DFT results

orthorhombic ordered ZnSe$_{0.25}$Te$_{0.75}$ in No. 65 was studied in PBEsol, where its V/N equals 22 A^3/atom.

tetragonal ordered Mg$_{0.5}$Cd$_{0.5}$GeP$_{2}$ in No. 82 was studied in r2SCAN, where its V/N equals 22 A^3/atom.

Within PBEsol, orthorhombic InZnY in No. 44 is found to have a V/N of 22 A^3/atom.

Within PBEsol, rhombohedral ordered CdS$_{0.2}$Se$_{0.8}$ in No. 160 is found to have a V/N of 27 A^3/atom.

Within r2SCAN, monoclinic Ag$_{2}$PdMg$_{8}$ in No. 12 is found to have a V/N of 20 A^3/atom.

rhombohedral InNa$_{5}$F$_{8}$ in No. 166 was studied in r2SCAN, where its V/N equals 15 A^3/atom.

Within HSE06, monoclinic ZnCu$_{2}$SiS$_{4}$ in No. 7 is found to have a V/N of 18 A^3/atom. Experiment gives ZnCu2SiS4 (Pmn21) a volume of 18.26 Å³/atom (296 K, diffraction).

Within r2SCAN, orthorhombic Al$_{4}$ThSi$_{2}$ in No. 65 is found to have a V/N of 18 A^3/atom.

orthorhombic CrCd$_{2}$NaF$_{8}$ in No. 65 was studied in r2SCAN+U, where its V/N equals 14 A^3/atom.

Within PET-OMat-S (machine-learned potential), monoclinic Zn$_{5}$Au in No. 11 is found to have a V/N of 16 A^3/atom.

hexagonal V$_{2}$NP in No. 194 was studied in r2SCAN, where its V/N equals 11 A^3/atom.

monoclinic ordered CaPdRuSi$_{1.5}$Ge$_{0.5}$ in No. 5 was studied in PET-OMat-S (machine-learned potential), where its V/N equals 18 A^3/atom.

trigonal PtLaSbO$_{6}$ in No. 149 (-0.8% (10$\bar{1}$0) biaxial strain) was studied in PBEsol, where its V/N equals 14 A^3/atom.

tetragonal Ga$_{2}$CoMn in No. 139 was studied in r2SCAN, where its V/N equals 13 A^3/atom. Experimentally, Ga2CoMn (Fm-3m) has a volume of 12.47 Å³/atom (diffraction).

Within r2SCAN, Zr2Fe5AlB2 in Pbam is found to have a V/N of 12 A^3/atom.

C8H7PO2 in P21 was studied in r2SCAN+D3(BJ), where its V/N equals 11 A^3/atom.

hexagonal Cu$_{3}$Co$_{2}$W$_{3}$ in No. 189 was studied in MACE-MPA-0 (machine-learned potential), where its V/N equals 13 A^3/atom.

Within PBEsol, orthorhombic AlVZnO$_{4}$ in No. 74 (alternating spin-up and spin-down (110) planes) is found to have a V/N of 10 A^3/atom.

CH2N4 in P1 was studied in PET-OMat-S+D3(BJ) (machine-learned potential), where its V/N equals 11 A^3/atom.

Within PBEsol, trigonal PbSi$_{5}$Ge$_{6}$ in No. 156 (pressure: 1.5 GPa) is found to have a V/N of 22 A^3/atom.

monoclinic PdTiSi in No. 11 was studied in r2SCAN, where its V/N equals 15 A^3/atom.

Mg2SnO4 in P4122 was studied in r2SCAN, where its V/N equals 12 A^3/atom.

Within r2SCAN+rVV10, K3Ag3CdBr8 in R-3m is found to have a V/N of 30 A^3/atom.

Within r2SCAN, cubic CrBaF$_{6}$ in No. 225 (↑↑ spin arrangement) is found to have a V/N of 21 A^3/atom. As measured, CrBaF6 (R-3m) has a volume of 13.83 Å³/atom (diffraction).